First-principles data

W₃Se₂Te₄ (P-6m2), -1% (0001) biaxial strain; r2SCAN+rVV10; computed band gap 0.58 eV
ZnIn₂Se₂Te₂ (I-4), randomly mixed alloy; HSE06; computed band gap 1.66 eV
Ti₂HfN₃ (Immm), lattice fixed to that of Ti₂NbN₃; HSE06; computed band gap 0.00 eV
Na₂TlGaBr₄ (P2/m); HSE06; computed band gap 3.48 eV
CoPtNi2Al4 (P4mm); PBEsol+DMFT; computed band gap 0.00 eV
La₂EuB₁₀O₁₉ (C2); r2SCAN; computed band gap 0.32 eV
NaZnSb (P6₃/mmc); HSE06; computed band gap 1.55 eV
MgCd₂Te₃ (Cc); DD-r2SCANH with spin-orbit coupling; computed band gap 2.32 eV
C₄H₆O₂N₂ (P2₁/c); HSE06; computed band gap 5.85 eV
Ru₃Pt₂Ag (Cm); PBEsol+DMFT; computed band gap 0.00 eV
TeSe₂ (C2); GW (G0W0 from r2SCAN); computed band gap 1.18 eV
Sc₄SBr₆ (Pbam); HSE06; computed band gap 0.00 eV
NaMoO₂(AsO₄) (Pca2₁); r2SCAN; computed band gap 3.03 eV
corundum-type In₂O₃; HSE06; computed band gap 2.78 eV; vs experimental value: band gap = 3.0 eV (corundum type, approximate)
layered LiRhO₂; GW (G0W0 from r2SCAN); computed band gap 3.14 eV
La2VZnN (P4/mmm); r2SCAN; computed band gap 0.00 eV
Sn3S4 (C2/m); HSE06; computed band gap 0.74 eV
α-Li₂O, under uniaxial strain of +1.5% in the [111] direction; GW (G0W0 from PBE); computed band gap 7.29 eV; vs experimental value: unstrained Li2O (Fm-3m): band gap = 8.0 eV
ScAsTe (Pnma); HSE06 with spin-orbit coupling; computed band gap 0.47 eV
TiO (P-62m), +1.5% biaxial strain in the (0001) plane, other dimensions held; HSE06; computed band gap 0.00 eV
Na₃NbSe₄ (I-43m); PBEsol+DMFT; computed band gap 1.46 eV
β-GaS (P6₃/mmc); TASK; computed band gap 2.72 eV; vs experimental value: band gap = 2.55 eV (derivative of transmittance and reflectance spectra)
ScZn₂ (P-3m1); WC; computed band gap 0.00 eV
C₂₂H₁₈N₄O₆S₂ (P2₁/c), under uniaxial strain of +1% in the [100] direction; HSE06+D3; computed band gap 2.11 eV